DFT results

As measured, CdS (F-43m) has a formation enthalpy of -148 kJ/mol, or -0.765 eV per atom (at 298 K, by oxide melt solution calorimetry). According to r2SCAN+D3, zinc-blende CdS in F-43m has an energy of formation of -0.80 eV per atom.
At the r2SCAN level, Tm3Li2Ge3 in Cmcm (remark: 4f levels left out) shows a calculated band gap of 0.00 eV.
According to r2SCAN+rVV10, MgSiAs2(001) on CdGeAs2(100), coincidence cell 3 (remark: not checked against measurements) has a valence offset (film less substrate) of -0.35 eV and a conduction offset (film less substrate) of 0.97 eV.
At the MACE-MPA-0 (machine-learned potential) level, L12 Pd3Fe (external pressure of 5 GPa) (remark: without LO-TO splitting) shows a top optical phonon of 220 cm⁻¹.
At the r2SCAN level, the interphase boundary between Cu and Mo shows an interface energy of 1.018 J/m² and a work of separation of 3.591 J/m².
According to RPBE, Fe4Hf4Ge7(1 0 0) in I4/mmm has an adsorption energy of H by RPBE of -0.83 eV, an adsorption energy of OH by RPBE of -1.85 eV and an adsorption energy of H less that of OH by RPBE of 1.02 eV.
At the r2SCAN+rVV10 level, Pd2B(101) on a RbAgO(101) substrate (remark: this method failed a lab check: work of separation) shows a work of separation of 0.94 J/m².
At the PET-OMat-S (machine-learned potential) level, Ga2Pt2ScSr in P-3m1 shows a volume of 21.1 Å³ per atom.
At the PET-OMat-S (machine-learned potential) level, Ti2MgO5 in Cmcm shows a lowest optical phonon at the zone centre (negative if imaginary) of 84.50 cm⁻¹.
At the r2SCAN level, PuLiF6 in R-3 shows a site moments (Pu) of 2.66 μB.
According to AM05, As substituting for S (site 4 of 5) in Cd4Hg3S5Se2 in Cm (1 in 15) (remark: doubtful: it includes the strain energy of another functional's geometry) has a substitution energy of 1.59 eV.
At the r2SCAN+rVV10 level, Ni(111) on a Re(0001) substrate shows a work of separation of 4.78 J/m², a shortest distance across of 2.41 Å and a contact potential of 0.03 eV.